{"formula": "Cs2PbCl6", "sg": "Fm-3m, #225", "case": "-2.4% equibiaxial strain in (001)", "xc": "PBEsol", "cell volume per atom [Å³/atom]": 30.6, "observed": "unstrained Cs2PbCl6 (Fm-3m): volume = 31.38 Å³/atom (diffraction)"}
{"formula": "SrRh2", "sg": "Fd-3m, #227", "xc": "PBEsol", "cell volume per atom [Å³/atom]": 18.5}
{"formula": "GdMgIn", "sg": "P-62m, #189", "xc": "r2SCAN", "cell volume per atom [Å³/atom]": 25.9}
{"formula": "RaNbO3", "sg": "R-3m", "xc": "r2SCAN", "cell volume per atom [Å³/atom]": 15.4}
{"formula": "ZnTe", "sg": "F-43m", "case": "-1.5% biaxial strain in the (110) plane", "xc": "bond-order (force field)", "cell volume per atom [Å³/atom]": 27.0, "observed": "unstrained ZnTe (F-43m): volume = 28.22 Å³/atom (diffraction)"}
{"formula": "MoAs", "sg": "I4_1md, #109", "xc": "PBEsol", "cell volume per atom [Å³/atom]": 15.9}
{"formula": "FrCs4AgBi2", "sg": "R-3m, #166", "xc": "r2SCAN+rVV10", "cell volume per atom [Å³/atom]": 47.1}
{"formula": "antifluorite Be2C", "xc": "PBEsol", "cell volume per atom [Å³/atom]": 6.7, "observed": "volume = 6.77 Å³/atom (diffraction)"}